Computed values

layered perovskite ZnK2F4 was studied in SevenNet-l3i5 (machine-learned potential), where its volume equals 16.3 Å³/atom. When it is measured, the volume is 15.42 Å³/atom (diffraction). Within r²SCAN, Al2LuLaO6 [No. 31] is found to have a formation energy of -3.57 eV/atom.